LiH (Fm-3m): calculated and measured properties

### Debye temperature
| source | value | notes |
|---|---|---|
| vdW-DF3-opt2 | 1179 K | calculated |
| revPBE+D3 | 1325 K | calculated |
| r2SCAN | 1186 K | calculated |
| LDA | 1238 K | calculated |
| HSE06 | 1198 K | calculated |
| PBEsol | 1196 K | calculated |
| PBE+D3 | 1265 K | calculated |
| PBEsol+D3(BJ) | 1260 K | calculated |
| vdW-DF-cx | 1159 K | calculated |
| rVV10 | 1157 K | calculated |
| PBE | 1173 K | calculated |
| PBE0 | 1198 K | calculated |
| PET-MAD-S 1.6 (machine-learned potential) | 1161 K | calculated |
| HSE06+D3 | 1308 K | calculated |
| lab | 936 K | 0 to 298 K, calorimetric, average over temperature range |

### Highest zone-center phonon (calculated without LO-TO splitting)
| source | value | notes |
|---|---|---|
| PBE | 587.6 cm⁻¹ | calculated |
| revPBE+D3 | 755 cm⁻¹ | calculated |
| BLYP | 510 cm⁻¹ | calculated |
| optB86b-vdW | 588 cm⁻¹ | calculated |
| HSE06 | 607 cm⁻¹ | calculated |
| r²SCAN0 | 614 cm⁻¹ | calculated |
| B3LYP | 538 cm⁻¹ | calculated |
| LAK | 626 cm⁻¹ | calculated |
| AM05 | 611 cm⁻¹ | calculated |
| PBE0 | 605 cm⁻¹ | calculated |
| LDA | 649.3 cm⁻¹ | calculated |
| r2SCAN | 606.5 cm⁻¹ | calculated |
| r²SCAN+D3 | 651 cm⁻¹ | calculated |
| r²SCAN+rVV10 | 614 cm⁻¹ | calculated |
| lab | 592.4 cm⁻¹ | - |
| lab | 592 cm⁻¹ | zone-centre TO phonon |

### Shear modulus
| source | value | notes |
|---|---|---|
| vdW-DF2 | 38.3 GPa | calculated |
| PBE0 | 45 GPa | calculated |
| vdW-DF-cx | 41.9 GPa | calculated |
| BLYP | 39.2 GPa | calculated |
| PBEsol | 44.81 GPa | calculated |
| HSE06 | 45.1 GPa | calculated |
| vdW-DF3-opt2 | 44 GPa | calculated |
| r2SCAN | 44 GPa | calculated |
| LDA | 49.06 GPa | calculated |
| r²SCAN+D3 | 48.8 GPa | calculated |
| RPBE | 39.2 GPa | calculated |
| PET-OMAD-S (machine-learned potential) | 37.62 GPa | calculated |
| PBE | 43 GPa | calculated |
| AM05 | 43.3 GPa | calculated |
| lab | 36.5 GPa | polycrystal, 298 K, 7Li isotope, Voigt average of single-crystal constants, ultrasound |
| lab | 35.6 GPa | powder, ultrasonic pulse-echo |
| lab | 35 GPa | polycrystal, 298 K, 7Li isotope, ultrasound |